Calculated properties

DFT-PBEsol predicts that VWC (No. 119) has a resistivity at 300 K of 43 μΩ cm.
DFT (r2SCAN) gives YbReB4 (No. 65) a formation energy of -0.6 eV per atom.
PET-OMat-S (machine-learned potential) gives a Co4Pd3(100) slab (No. 12) (15.6 Å film) a surface energy of 1.9 J/m².
hybrid DFT (HSE06) gives CaCdSn (No. 62) a calculated band gap of 0.0 eV.
B3LYP predicts that Ga2AlN3 (No. 156) (+2% biaxial strain in the (0001) plane) has a calculated band gap of 3.9 eV. Experiment gives Ga2AlN3 (alloy, P63mc) a band gap of 4.09 eV (film, photoluminescence peak).
DFT (r2SCAN) gives dysprosium(III) sulfide (No. 148) a formation energy of -2.4 eV per atom.
r²SCAN+rVV10 predicts that NaY4C2H (No. 166) has a density of 3.93 g/cm³, an energy above competing phases of 59 meV/atom, a cohesive energy of 4.93 eV/atom and a states at Fermi level of 0.48 per eV per atom.
r²SCAN+rVV10 gives Cs2NaBAs2 (No. 12) a net magnetic moment of 0.0 μB per atom.
r²SCAN+U predicts that CsBiFe2O5 (Pmc21) has a density of 6.32 g/cm³ and an energy above competing phases of 46 meV/atom.
DFT-PBEsol predicts that ScInAlGaO6 (No. 146) has a static dielectric constant of 15.
r²SCAN+rVV10 gives sodium tin trichloride (No. 161) (remark: without LO-TO splitting) a highest zone-center phonon frequency of 253 cm⁻¹.
DFT-PBEsol predicts that ordered Zr2.5Ti0.5O (No. 25) has a net magnetic moment of 0.0 μB per atom.